First-principles data

When GaS (space group C2/m, No. 12) is calculated with r2SCAN, of the electrons alone, the birefringence Δn is 0.400 and the refractive index is 2.415. Experimentally, GaS (P63/mmc) has a refractive index of 2.715 (at 633 nm).
When MgHgPb (space group P4/nmm, No. 129) (spin-paired calculation) is calculated with r2SCAN, the volumetric mass density is 8.94 g cm⁻³, the cohesive energy is 1.67 eV/atom and the N(E_F) is 0.37 per eV per atom.
When NaCaBr3 (space group R-3, No. 148) is calculated with DD-RSH-CAM with spin-orbit coupling, the calculated band gap is 7.57 eV.
When C15 Laves phase CeIr2 is calculated with r2SCAN, the volumetric mass density is 15.97 g cm⁻³, the E_compound − E_competing phases is -96 meV/atom and the cohesive energy is 6.90 eV/atom.
When ScIrSi3 (space group I4mm) is calculated with PBEsol, the volumetric mass density is 6.656 g cm⁻³, the ⟨d_NN⟩ is 2.434 angstrom, the lattice parameter a is 4.053 angstrom, the lattice parameter c is 9.761 angstrom and the average distance from the Sc site to its 17 nearest neighbors is 3.153 angstrom.
We ran PET-OMAD-S (machine-learned potential) on Ru2Pt (space group P-3m1, No. 164) and found that its V/N is 13.9 A^3/atom.
We ran rev-vdW-DF2 on a 2D sheet of monoclinic CrCl3 (2-layer stack) and found that its energy of cleavage is 0.22 J/m².
We ran r2SCAN on InNbO3 (space group Fd-3m, No. 227) and found that its V/N is 14.8 A^3/atom.
We ran PET-OMAD-S (machine-learned potential) on rock-salt CsBr (space group Fm-3m) (remark: without LO-TO splitting) and found that its highest phonon wavenumber at q = 0 (without LO–TO splitting) is 71 cm⁻¹. In experiments on CsBr (Pm-3m), the highest zone-centre phonon is 76.39 cm⁻¹ (measured phonon dispersion).
We ran LDA on ScYGaN3 (space group P3m1) (remark: doubtful: it includes the strain energy of another functional's geometry) and found that its E_f is -1.56 eV/atom.
We ran r2SCAN on LaFe5O12 (space group P-31m, No. 162) and found that its V/N is 10.5 A^3/atom.
We ran PBEsol on RuIrAgMo (space group P3m1, No. 156) and found that its elastic constant C13 is 134.7 GPa, its elastic constant C33 is 400.4 GPa, its elastic constant C44 is 65.13 GPa, its orientationally averaged unscreened plasma frequency is 6.124 eV, its free-carrier plasma energy in the ab plane is 6.830 eV and its ħω_p,c is 4.384 eV.